Calculated properties

Task: estimate the GGA-PBEsol result for Ba3SrGe2O6 (P-3m1, trigonal) (remark: without LO-TO splitting).
Answer: ω_max(Γ) 704 cm^-1

Q: What does PET-OMAD-S (machine-learned potential) give for platinum digermanide (Pnnm, orthorhombic) ((001) in-plane biaxial strain of -1%) (remark: without LO-TO splitting)?
A: The ω_max(Γ) is 235 cm^-1.

Task: estimate the GFN1-xTB (tight binding) result for SiGe (R-3m, rhombohedral) ((11-20) in-plane biaxial strain of +2%) (remark: without LO-TO splitting).
Answer: ω_max(Γ) 417 cm^-1
In experiments on Si0.5Ge0.5 (diamond-type random alloy, Fd-3m), the highest zone-centre phonon is 490 cm⁻¹ (film, 300 K, Raman scattering).

Task: estimate the GGA-PBEsol result for AgNaZnSiTe4 (I-4, tetragonal) (remark: without LO-TO splitting).
Answer: ω_max(Γ) 351 cm^-1

Task: estimate the GGA-PBEsol result for Sr2Y2O5 (P4/mmm, tetragonal) (remark: without LO-TO splitting).
Answer: ω_max(Γ) 707 cm^-1

Task: estimate the r²SCAN result for Al3P2Sb (Cm, monoclinic) (with the lattice vectors of Ga3P2Sb) (remark: without LO-TO splitting).
Answer: ω_max(Γ) 441 cm^-1

Q: What does HSE give for Li2RaGeSe4 (I-42m, tetragonal) (remark: without LO-TO splitting)?
A: The ω_max(Γ) is 294 cm^-1.

Task: estimate the GGA-PBEsol result for InBiO4 (Cmmm, orthorhombic) (remark: without LO-TO splitting).
Answer: ω_max(Γ) 654 cm^-1

Task: estimate the r²SCAN result for BaPbSe2 (P63/mmc) (on the lattice of BaCaSe2) (remark: without LO-TO splitting).
Answer: ω_max(Γ) 182 cm^-1

Q: What does r²SCAN give for FePS (Pmn21, orthorhombic) (remark: without LO-TO splitting)?
A: The ω_max(Γ) is 453 cm^-1.

Task: estimate the r2SCAN+rVV10 result for Bi2Hg3S2Cl8 (C2/m) (remark: without LO-TO splitting).
Answer: ω_max(Γ) 348 cm^-1

Task: estimate the DFT-LDA result for KRbH2F4 (I422, tetragonal) (remark: without LO-TO splitting).
Answer: ω_max(Γ) 1699 cm^-1

Q: What does r²SCAN give for Cd2Ru2O7 (Fd-3m) (remark: without LO-TO splitting)?
A: The ω_max(Γ) is 784 cm^-1.

Task: estimate the GGA-PBEsol result for rubidium thioarsenate (I-43m, cubic) (remark: without LO-TO splitting).
Answer: ω_max(Γ) 376 cm^-1

Q: What does LDA+SOC give for tetrachloroplumbane (C2/c, monoclinic) (pressure: 1.5 GPa) (remark: without LO-TO splitting)?
A: The ω_max(Γ) is 336 cm^-1.

Task: estimate the GGA-PBEsol result for BaRh3Ge2 (P6/mmm, hexagonal) (remark: without LO-TO splitting).
Answer: ω_max(Γ) 262 cm^-1